We ran r2SCAN+rVV10 with independent particles and HSE06's gap, where absorption reaches 1 per μm on RbAg2SbS4 (#154) (after r2SCAN+rVV10 structural relaxation) (remark: by direct transitions alone, 0.17 eV above the indirect gap) and found that its calculated optical gap is 1.90 eV.

We ran G0W0 and the Bethe-Salpeter equation, for the lowest exciton, which may be dark or indirect on Bi2Hg3S2Cl8 (#12) (after r2SCAN+rVV10 structural relaxation) (remark: estimated for the indirect exciton, with the direct one at 4.29 eV) and found that its calculated optical gap is 4.17 eV. As measured, it has a band gap of 3.26 eV (optical measurement).

We ran r2SCAN+rVV10 with independent particles and HSE06's gap, where absorption reaches 1 per μm on NbBr5 (#2) (after r2SCAN+rVV10 structural relaxation) (remark: by direct transitions alone, 0.13 eV above the indirect gap) and found that its calculated optical gap is 2.54 eV. When NbBr5 (phase not stated) is measured, the band gap is 2.0 eV.

We ran r2SCAN with independent particles and HSE06's gap, where absorption reaches 1 per μm on chalcopyrite CuAlSe2 (geometry optimized with r2SCAN) and found that its calculated optical gap is 2.43 eV. When it is measured, the band gap is 2.7 eV (chalcopyrite, direct).

When Nb3Se5Cl7 (#11) (after r2SCAN+rVV10 structural relaxation) is calculated with G0W0 and the Bethe-Salpeter equation, for the lowest exciton, which may be dark or indirect, the calculated optical gap is 1.80 eV. Experimentally, it has a band gap of 1.49 eV (monoclinic, 300 K).